Crystal & Space group & Theory & Volume [Å³ per atom] & observed \\
\hline
monoclinic C₆O₃N₆ & P2₁ & r²SCAN+rVV10 & 12.5 & - \\
Sr4GeSI2 & P2/m & GGA-PBEsol & 33.9 & - \\
cubic SnHgRa₂ & Fm3̄m & r²SCAN & 40.8 & - \\
orthorhombic Bi₃SnNa₂K₃ & Ibca & r²SCAN+rVV10 & 35.8 & - \\
cubic Cu₃Y₃Sb₄ & I4̄3d & r²SCAN & 21.9 & - \\
B1 titanium monoxide & - & r²SCAN & 9.9 & volume = 9.11 Å³/atom (diffraction) \\
Hg2(H2S)(SH) & P1 & r²SCAN+rVV10 & 19.7 & - \\
orthorhombic RhTaP & Pnma & r²SCAN & 14.1 & - \\
orthorhombic K₂CsI₂Br & Cmmm & HSE06 & 48.7 & - \\
hexagonal Ti₂Si & P6₃/mmc & HISS & 14.6 & - \\
monoclinic C₃H₃BrN₂S₃ & P2₁/m & r²SCAN+D3(BJ) & 16.3 & - \\
WAs & P63/mmc & r²SCAN & 15.8 & - \\